DFT results

When Na₂CoTiO₄ in P2/c, #13 is calculated with r²SCAN+U, the maximum atomic magnetic moment μ_max is 2.61 Bohr magnetons, the magnetisation μ_0M is 0.00 T and the lowest energy among non-FM spin configurations, referenced to FM is -1 meV per magnetic atom.
We ran DFT (r2SCAN) on CaNd₂Pd₂ in C2/m, #12 (remark: 4f moments left out) and found that its maximum atomic magnetic moment μ_max is 0.09 Bohr magnetons, its magnetisation μ_0M is 0.05 T, its absolute value of the spin polarization at E_F is 5 % and its lowest energy among non-FM spin configurations, referenced to FM is 18.9 meV per magnetic atom.
When Nb₃Fe₃C in Fd-3m, #227 is calculated with DFT (r2SCAN), the maximum atomic magnetic moment μ_max is 2.67 Bohr magnetons, the magnetisation μ_0M is 0.75 T, the absolute value of the spin polarization at E_F is 41 % and the lowest energy among non-FM spin configurations, referenced to FM is 161 meV per magnetic atom.
When YFe₄Al₈ in I4/mmm, #139 is calculated with DFT (r2SCAN), the maximum atomic magnetic moment μ_max is 2.00 Bohr magnetons, the magnetisation μ_0M is 0.43 T, the absolute value of the spin polarization at E_F is 45 % and the lowest energy among non-FM spin configurations, referenced to FM is 6 meV per magnetic atom.
We ran DFT (r2SCAN) on MnInBi₂ in I-42d, #122 and found that its maximum atomic magnetic moment μ_max is 4.19 Bohr magnetons, its magnetisation μ_0M is 0.33 T, its absolute value of the spin polarization at E_F is 100 % and its lowest energy among non-FM spin configurations, referenced to FM is 108 meV per magnetic atom.
When KCr₂F₆ in I-4m2, #119 is calculated with r²SCAN+U, the maximum atomic magnetic moment μ_max is 3.10 Bohr magnetons, the magnetisation μ_0M is 0.00 T and the lowest energy among non-FM spin configurations, referenced to FM is -13 meV per magnetic atom.
We ran DFT (r2SCAN) on BaZnAl in P-6m2, #187 and found that its maximum atomic magnetic moment μ_max is 0.05 Bohr magnetons, its magnetisation μ_0M is 0.02 T, its absolute value of the spin polarization at E_F is 37 % and its lowest energy among non-FM spin configurations, referenced to FM is 3 meV per magnetic atom.
We ran r²SCAN+U on Sc3V2F15 in Pmm2 and found that its maximum atomic magnetic moment μ_max is 1.54 Bohr magnetons, its magnetisation μ_0M is 0.00 T and its lowest energy among non-FM spin configurations, referenced to FM is -8 meV per magnetic atom.
We ran DFT (r2SCAN) on U3Pt3Ga8 in Immm (remark: the magnetic order is undecided) and found that its maximum atomic magnetic moment μ_max is 2.65 Bohr magnetons, its magnetisation μ_0M is 0.39 T, its absolute value of the spin polarization at E_F is 53 % and its lowest energy among non-FM spin configurations, referenced to FM is 1 meV per magnetic atom.
We ran DFT (r2SCAN) on Nb₂MnB₂ in P4/mbm, #127 and found that its maximum atomic magnetic moment μ_max is 2.31 Bohr magnetons, its magnetisation μ_0M is 0.00 T, its absolute value of the spin polarization at E_F is 0.0 % and its lowest energy among non-FM spin configurations, referenced to FM is -15 meV per magnetic atom.
We ran r²SCAN+rVV10 on tolbachite (CuCl₂) in C2/m, #12 and found that its maximum atomic magnetic moment μ_max is 0.57 Bohr magnetons, its magnetisation μ_0M is 0.00 T and its lowest energy among non-FM spin configurations, referenced to FM is -11 meV per magnetic atom. Experimentally, it has an ordered moment of 0.5 μB (for Cu, at 2 K, by neutron diffraction, on a powder).
When NiMn₂P₃O₉F₃ in P-3m1, #164 is calculated with r²SCAN+rVV10, the maximum atomic magnetic moment μ_max is 4.29 Bohr magnetons, the magnetisation μ_0M is 0.00 T and the lowest energy among non-FM spin configurations, referenced to FM is -10 meV per magnetic atom.
When Ba2FeRuO6 in R3m is calculated with DFT (r2SCAN), the maximum atomic magnetic moment μ_max is 3.69 Bohr magnetons, the magnetisation μ_0M is 0.00 T, the absolute value of the spin polarization at E_F is 0.0 % and the lowest energy among non-FM spin configurations, referenced to FM is -18 meV per magnetic atom.
When NpZrB₄ in P6/mmm, #191 is calculated with DFT (r2SCAN), the maximum atomic magnetic moment μ_max is 2.77 Bohr magnetons, the magnetisation μ_0M is 0.00 T, the absolute value of the spin polarization at E_F is 0.0 % and the lowest energy among non-FM spin configurations, referenced to FM is -10 meV per magnetic atom.
We ran DFT (r2SCAN) on ZrCuSiAs-type LaMnAsO in P4/nmm and found that its maximum atomic magnetic moment μ_max is 3.91 Bohr magnetons, its magnetisation μ_0M is 0.00 T and its lowest energy among non-FM spin configurations, referenced to FM is -475 meV per magnetic atom. In experiments on it, the ordered moment is 3.34 μB (tetragonal, powder, for Mn, 2 K, neutron diffraction).
When RbNiGeO₄ in P2₁/m, #11 is calculated with DFT (r2SCAN), the maximum atomic magnetic moment μ_max is 0.84 Bohr magnetons, the magnetisation μ_0M is 0.12 T and the lowest energy among non-FM spin configurations, referenced to FM is 0.0 meV per magnetic atom.